[DFT-r2SCAN] Ti2Ni2IrPdAl2 (P-4m2): calculated band gap = 0.00 eV
[DFT-r2SCAN] Mg13Ir3 (R-3c): calculated band gap = 0.00 eV
[r²SCAN+SOC] UAs (uranium arsenide) (Pm-3m), (110) facet, 14.6 Å thick film: calculated band gap = 0.00 eV [observed: bulk UAs (Fm-3m): band gap 0 eV (a metal, no gap)]
[r²SCANh] Cu8In7GaSe8S8 (C2): calculated band gap = 0.99 eV
[DFT-HSE06] In2SbAs (P4/mmm), periodic 1/1 multilayer: calculated band gap = 0.00 eV [observed: InAs0.50Sb0.50 (alloy, zinc blende, F-43m): band gap 0.11 eV (film, 5 K, magneto-infrared transmission)]
[DD-r²SCANH] BaHfAs2O8 (C2/m): calculated band gap = 7.77 eV
[HSE06, corrected for spin-orbit coupling] antifluorite sodium telluride: calculated band gap = 2.62 eV
[rSCAN] zinc-blende beryllium sulfide (F-43m), (001) biaxial strain, ε = +3%: calculated band gap = 3.23 eV [observed: unstrained BeS (F-43m): band gap 5.5 eV]
[HISS] Ti6PtIn (Pm-3), at 1.5 GPa: calculated band gap = 0.00 eV
[DFT-r2SCAN] CeCd(PO4)2 (I-4m2): calculated band gap = 1.76 eV
[DFT-HSE06] Fr3LuF6 (I4/m): calculated band gap = 7.24 eV
[DFT-r2SCAN] TaIr3Al2 (P4/mmm): calculated band gap = 0.00 eV
[DFT-HSE06] TlHo3(AsO4)4 (Pmmn) (remark: 4f levels left out): calculated band gap = 4.17 eV
[LAK] AlH3 (aluminum hydride) (Immm): calculated band gap = 3.00 eV [observed: AlH3 (R-3c): optical gap 3.72 eV (powder, UV-vis diffuse reflectance absorption edge)]
[DFT-HSE06] In2BNP2 (Cm), under uniaxial strain of -0.75% in the [001] direction: calculated band gap = 0.51 eV
[GW (G₀W₀@HSE06)] CeZnPO (R-3m): calculated band gap = 1.69 eV